First-principles data

strontium (Sr) (Fm-3m); DFT (PBEsol); mean coefficient of linear thermal expansion at room temperature 22.70 ppm/K; Grüneisen parameter at room temperature 1.074; C_p at room temperature 25.22 J/(mol K); entropy S at T = 298.15 K 52.88 J/(mol K) [experimental value: linear thermal expansion coefficient = 22.45 10⁻⁶/K (fcc, 283 K), Grüneisen parameter = 1, heat capacity = 6.393 cal/(mol K) (298.15 K), standard entropy = 54.4 J/(mol K) (298 K)]
intermetallic Sc4Ag3Rh (Im-3m); DFT (PBEsol); mean coefficient of linear thermal expansion at room temperature 14.88 ppm/K; Grüneisen parameter at room temperature 2.141; C_p at room temperature 201.44 J/(mol K); entropy S at T = 298.15 K 321.52 J/(mol K)
lanthanum oxyselenide (La2O2Se) (P-3m1); PET-OMAD-S (machine-learned potential); mean coefficient of linear thermal expansion at room temperature 11.35 ppm/K; Grüneisen parameter at room temperature 1.436; C_p at room temperature 115.90 J/(mol K); entropy S at T = 298.15 K 159.10 J/(mol K)
ordered Mg2Sn0.25Ge0.75 (Pm-3m); PET-OMAD-S (machine-learned potential); mean coefficient of linear thermal expansion at room temperature 18.04 ppm/K; Grüneisen parameter at room temperature 1.481; C_p at room temperature 71.73 J/(mol K); entropy S at T = 298.15 K 96.00 J/(mol K)
Ba3Al3Si2GeH3 (R3); DFT (PBEsol); mean coefficient of linear thermal expansion at room temperature 11.80 ppm/K; Grüneisen parameter at room temperature 1.153; C_p at room temperature 225.2 J/(mol K); entropy S at T = 298.15 K 300.0 J/(mol K)
rocksalt scandium nitride (ScN) (Fm-3m); DFT (PBEsol); mean coefficient of linear thermal expansion at room temperature 7.634 ppm/K; Grüneisen parameter at room temperature 1.754; C_p at room temperature 38.04 J/(mol K); entropy S at T = 298.15 K 29.68 J/(mol K) [experimental value: linear thermal expansion coefficient = 8.1 10⁻⁶/K (Debye-Scherrer X-ray diffraction), heat capacity = 37 J/(mol K), standard entropy = 7.1 cal/(mol K) (298 K)]
zincblende gallium nitride (GaN); PET-OMAD-S (machine-learned potential); mean coefficient of linear thermal expansion at room temperature 4.116 ppm/K; Grüneisen parameter at room temperature 0.850; C_p at room temperature 35.92 J/(mol K); entropy S at T = 298.15 K 33.52 J/(mol K) [experimental value: GaN (P63mc): heat capacity = 35.2 J/(mol K), standard entropy = 36.4 J/(mol K) (at 298 K, by low-temperature heat-capacity calorimetry); GaN (hexagonal, P63mc): linear thermal expansion coefficient = 5.59 10⁻⁶/K]
purple plague (AuAl2) (Fm-3m); DFT (PBEsol); mean coefficient of linear thermal expansion at room temperature 10.29 ppm/K; Grüneisen parameter at room temperature 1.676; C_p at room temperature 70.02 J/(mol K); entropy S at T = 298.15 K 89.91 J/(mol K)